Measurements on undoped CdSnO3 (ilmenite, R-3) find a band gap of 3.07 eV. With r2SCAN, we obtain for Be incorporated on the Sn sublattice (Be_Sn) in ilmenite cadmium metastannate (R3̄, no. 148) (1 in 8) a computed largest gap near EF of 1.315 eV and a computed energy of the lowest unoccupied state relative to the highest occupied state of 0.384 eV. In the lab, undoped MgWO4 (wolframite, monoclinic, P2/c) shows a band gap of 4.06 eV. Calculations on Sc substituting for W in wolframite-type MgWO4 (P2/c) (1 in 4) with r2SCAN yield a computed largest gap near EF of 2.480 eV and a computed energy of the lowest unoccupied state relative to the highest occupied state of 0.343 eV. Calculations on BiKLi₆O₆ (R3̄m, no. 166) with HLE17 (remark: doubtful) yield a computed largest gap near EF of 2.194 eV. Calculations on a neutral vacancy on the O sublattice (V_O) (site 1 of 4) in LiO₈Sb₃ (P2₁/c, no. 14) (48-atom cell) with HISS yield a computed largest gap near EF of 3.085 eV and a computed energy of the lowest unoccupied state relative to the highest occupied state of 3.085 eV. When undoped BaMgBiF (LaOAgS-type (1111) tetragonal, P4/nmm) is measured, the band gap is 0.9 eV (powder, diffuse reflectance). With PBEsol, we obtain for Ag substituting for Mg in BaMgBiF (P4/nmm) (1 in 8) a computed largest gap near EF of 0.970 eV and a computed energy of the lowest unoccupied state relative to the highest occupied state of 0.000 eV. With B1WC, we obtain for Bi incorporated on the Y sublattice (Bi_Y) in C₃N₆Y₂ (R3̄c, no. 167) (1 in 8) a computed largest gap near EF of 4.449 eV and a computed energy of the lowest unoccupied state relative to the highest occupied state of 4.449 eV. When undoped La2MoO6 (I-42m) is measured, the band gap is 3.65 eV (powder, absorption edge from reflection spectrum). Calculations on a neutral vacancy on the La sublattice (V_La) in La₂MoO₆ (P2₁/c, no. 14) (36-atom cell) with r²SCAN0 yield a computed largest gap near EF of 3.989 eV, a computed energy of the lowest unoccupied state relative to the highest occupied state of 3.989 eV, a cell spin magnetic moment of 3 μB and a largest on-site spin moment of 0.920 μB. With HISS+SOC, we obtain for CaCu₂S₂ (P3̄m1, no. 164) a computed largest gap near EF of 2.999 eV and a computed energy of the lowest unoccupied state relative to the highest occupied state of 2.999 eV. Measurements on undoped O6Sr2TeZn (C2/m) find a band gap of 4.14 eV (powder, 298 K, diffuse reflectance). Calculations on Sb incorporated on the Zn sublattice (Sb_Zn) in O₆Sr₂TeZn (C2/m, no. 12) (1 in 4) with HSE06 yield a computed largest gap near EF of 1.339 eV and a computed energy of the lowest unoccupied state relative to the highest occupied state of 0.000 eV. Calculations on a neutral vacancy on the Ga sublattice (V_Ga) (site 4 of 7) in As₆Ga₇P (Cm, no. 8) (42-atom cell) with HSE06 yield a computed largest gap near EF of 1.276 eV and a computed energy of the lowest unoccupied state relative to the highest occupied state of 0.000 eV. With mBEEF, we obtain for Zn6S5Se (Pm) a computed largest gap near EF of 2.597 eV and a computed energy of the lowest unoccupied state relative to the highest occupied state of 2.597 eV. Calculations on P substituting for Te in MgY2Te4 (I41/amd) (1 in 16) with PBEsol yield a computed largest gap near EF of 0.527 eV and a computed energy of the lowest unoccupied state relative to the highest occupied state of 0.000 eV. Calculations on P incorporated on the N sublattice (P_N) in BaLaNO (Pmc2₁, no. 26) (12.5% P) with GW (G0W0 from HSE06) yield a computed largest gap near EF of 2.119 eV and a computed energy of the lowest unoccupied state relative to the highest occupied state of 2.119 eV. With SCAN0, we obtain for SrZrAs2O8 (C2/m) a computed largest gap near EF of 6.598 eV and a computed energy of the lowest unoccupied state relative to the highest occupied state of 6.598 eV. With HSE06, we obtain for F incorporated on the O sublattice (F_O) in Cs₄CuO₂RbSe (P4/mmm, no. 123) (1 in 8) (remark: doubtful: the k-mesh, or the interpolation on it, may be too coarse) a computed largest gap near EF of 1.553 eV and a cell spin magnetic moment of 1 μB. In the lab, LiTaO3 (R3c) shows a band gap of 4.53 eV (powder, diffuse reflectance). With AM05, we obtain for LiNbO3-type lithium tantalate a computed largest gap near EF of 3.677 eV and a computed energy of the lowest unoccupied state relative to the highest occupied state of 3.677 eV. Calculations on Pb substituting for Bi in MoBiF6 (R-3) (1 in 4) with r²SCAN+rVV10 yield a computed largest gap near EF of 1.894 eV and a computed energy of the lowest unoccupied state relative to the highest occupied state of 0.000 eV. Calculations on Mg₂O₃Zn (Cmmm, no. 65) with optB86b-vdW yield a computed largest gap near EF of 2.266 eV and a computed energy of the lowest unoccupied state relative to the highest occupied state of 2.266 eV. In the lab, undoped LaAlO3 (R-3c) shows a band gap of 5.6 eV (single crystal, optical measurement). Calculations on Ta incorporated on the La sublattice (Ta_La) in rhombohedral lanthanum aluminate (R3̄c, no. 167) (1 in 8) with LDA yield a computed largest gap near EF of 3.546 eV and a computed energy of the lowest unoccupied state relative to the highest occupied state of 0.000 eV. Calculations on a neutral Te vacancy (6-fold site) in Bi2Sb2S3Te3 (C2/m) (30-atom cell) with HSE06+D3(BJ) yield a computed largest gap near EF of 0.321 eV and a computed energy of the lowest unoccupied state relative to the highest occupied state of 0.000 eV. With HSE06, we obtain for As incorporated on the Se sublattice (As_Se) in ordered CaSe₀.₂₅Te₀.₇₅ (Cmmm, no. 65) (1 in 4) a computed largest gap near EF of 1.985 eV and a computed energy of the lowest unoccupied state relative to the highest occupied state of 0.000 eV. In the lab, undoped B (phase not stated) shows a band gap of 1.55 eV (298 K). With r2SCAN, we obtain for substitutional O (O_B) (7-fold site) in alpha-boron (R3̄m, no. 166) (1 in 48) a computed largest gap near EF of 0.219 eV and a computed energy of the lowest unoccupied state relative to the highest occupied state of 0.219 eV. Calculations on Cu₂MgSiTe₄ (I4̄2m, no. 121) with HSE06 yield a computed largest gap near EF of 1.558 eV and a computed energy of the lowest unoccupied state relative to the highest occupied state of 1.558 eV. Experimentally, In2Ge2O7 (C2/m) has a band gap of 4.43 eV. With HSE06, we obtain for monoclinic indium germanate a computed largest gap near EF of 3.869 eV and a computed energy of the lowest unoccupied state relative to the highest occupied state of 3.869 eV.